DFT results

PBE+D3(BJ) run on copper tungsten sulfide (P-42m), ultrathin sheet, 4 monolayers finished: cleaving energy = 0.4 J/m^2
EAM (force field) run on D022 titanium trialuminide, -0.8% [001] uniaxial strain (remark: doubtful: it relaxed to a cell whose proportions differ from the given one's by over 8%) finished: lowest Γ-point phonon frequency excluding acoustic modes (imaginary reported as negative) = 227.7 cm^-1
r2SCAN+rVV10 run on zinc blende aluminium nitride finished: volume per atom = 10 Å3/atom [measured: AlN (P63mc): volume = 10.43 Å³/atom (diffraction)]
RPBE run on Li-In compound Li3In2 (R-3m) finished: volume per atom = 20 Å3/atom [measured: volume = 19.18 Å³/atom (diffraction)]
r2SCAN+D4 run on W2Se3S (P-6m2) (remark: or more) finished: hole effective mass in the heaviest direction = 50 m_e
DFT-r2SCAN run on B2 ruthenium monoaluminide (Pm-3m) finished: density of states within about 0.2 eV of the Fermi energy = 0.763 states/eV per atom, avg. Fermi velocity vF = 5.758 10⁵ m/s, polarization-averaged intraband plasma energy = 7.999 eV, product of resistivity and electron mean free path, averaged over directions = 5.612 10⁻¹⁶ Ω m²
DFT-r2SCAN run on cesium copper fluoride (CsCuF4) (I4/mcm) finished: calculated minimum direct energy gap = 2.04 eV
the Bethe-Salpeter equation (on r2SCAN's bands) run on AsOBr (P21) finished: S1 exciton binding energy (BSE) = 0.364 eV, first bright exciton energy above S1 = 0.000 meV
DFT-r2SCAN run on Li2B2S5 (Cmcm) finished: crystal density = 1.82 g/cm^3, decomposition energy ΔEd (compound minus competing phases) = 7 meV/atom, energy of cohesion = 4.19 eV per atom
VASP (PBE+U) run on C-doped Al23Ga7In6N36 finished: defect energy level relative to the valence band maximum = 1.308 eV, log₁₀ of the hole capture rate constant = -9.88 cm³/s, peak temperature in deep level transient spectroscopy = 676 K, Cn,rad = 0.287 10⁻¹³ cm³/s
r2SCAN+rVV10, harmonic run on titanium beryllium carbide (TiBe2C2) (P-3m1), element: Be finished: min. optical phonon freq. at Γ (DFT-r2SCAN, neg. if imag.) = 302 cm^-1, ω_max(Γ) (r2SCAN, no LO-TO splitting) = 761 cm^-1, minimum r2SCAN phonon frequency at cell-doubling zone-boundary points (negative if imaginary) = 181 cm^-1, r²SCAN minimum phonon frequency (negative if imaginary, otherwise set to 0) = 0 cm^-1, highest frequency in the r²SCAN phonon dispersion = 814 cm^-1, avg. phonon freq. (DFT, r2SCAN) = 547 cm^-1
DFT-r2SCAN run on uranium(III) nitride (P63/mmc), NM calculation finished: crystal density = 14.58 g/cm^3, energy of cohesion = 6.14 eV per atom, DOS at the Fermi level = 1.116 per eV per atom [measured: UN (Fm-3m): cohesive energy = 1286 kJ/mol (heats of formation); UN (rock-salt (B1), Fm-3m): density = 14.32 g/cm³ (X-ray density)]